Computed values

| Crystal | Symmetry | Case | Method | Remark | Volume [Å^3/atom] | experiment |
|---|---|---|---|---|---|---|
| LiAg₂VS₄ | I4̄2m, no. 121 | - | r²SCAN | - | 21.7 | - |
| Ti₄InC₂Sb | P6̄m2, no. 187 | - | r²SCAN | - | 15.0 | - |
| Cu2ZnI4 | Fmm2 | - | GGA-PBEsol | doubtful: it relaxed to a cell whose proportions differ from the given one's by over 8% | 30.1 | - |
| CdZn₂O₃ | P3m1, no. 156 | ε_biax = +0.75% in the (101̄0) plane | GGA-PBEsol | - | 13.2 | - |
| orthorhombic perovskite ScAlO₃ | - | - | HSE06+D3 | - | 9.0 | volume = 9.30 Å³/atom (293 K, diffraction) |
| Pd₃Pt₃Al₂ | Pmmm, no. 47 | - | r²SCAN | - | 14.6 | - |
| Y2PdSi3 | Imm2 | - | r²SCAN | - | 19.4 | - |
| Ni₂Pd₄Cu₃Sn₃ | P3m1, no. 156 | external pressure of 4 GPa | r²SCAN | - | 14.4 | - |
| Rb₂LiGaBr₆ | Fm3̄m, no. 225 | - | r2SCAN+rVV10 | - | 28.7 | - |
| ZrMoSi₂C₄ | P3m1, no. 156 | - | DFT-LDA | - | 12.2 | - |
| MnAuF₉ | P3̄, no. 147 | - | r2SCAN+rVV10 | - | 12.3 | - |
| Sr₃Mg₃Al₈ | Immm, no. 71 | - | r²SCAN | - | 23.5 | - |
| V₁₂MoSi₃ | Pmmm, no. 47 | - | r²SCAN | - | 13.1 | - |
| CrCuAl | P4/nmm, no. 129 | - | r²SCAN | - | 12.3 | - |
| SrSi4O9 | C2 | - | MACE-MPA-0 (machine-learned potential) | - | 11.3 | - |
| NaAlF₄ | Cmcm, no. 63 | - | r2SCAN+rVV10 | - | 11.6 | volume = 11.84 Å³/atom (diffraction) |
| Nb3V3Rh2 | R32 | - | r²SCAN | - | 15.3 | - |
| K₂MnGeTe₄ | I4̄2m, no. 121 | - | r2SCAN+rVV10 | - | 32.0 | - |
| AgZnTe₂ | Aem2, no. 39 | - | GGA-PBEsol | - | 28.8 | - |
| HfRuFeSi | Imm2, no. 44 | - | TM | - | 13.5 | - |
| Y₂Ga₄ScAlN₈ | Amm2, no. 38 | - | r²SCAN | - | 13.1 | - |
| α-SrSi₂ | - | - | r²SCAN | - | 23.4 | volume = 23.04 Å³/atom (diffraction) |
| Cu2IrZn | P4/mmm | - | GGA-PBEsol | - | 12.5 | - |
| MgCuGaTe₃ | Cm, no. 8 | - | r²SCAN | - | 29.5 | - |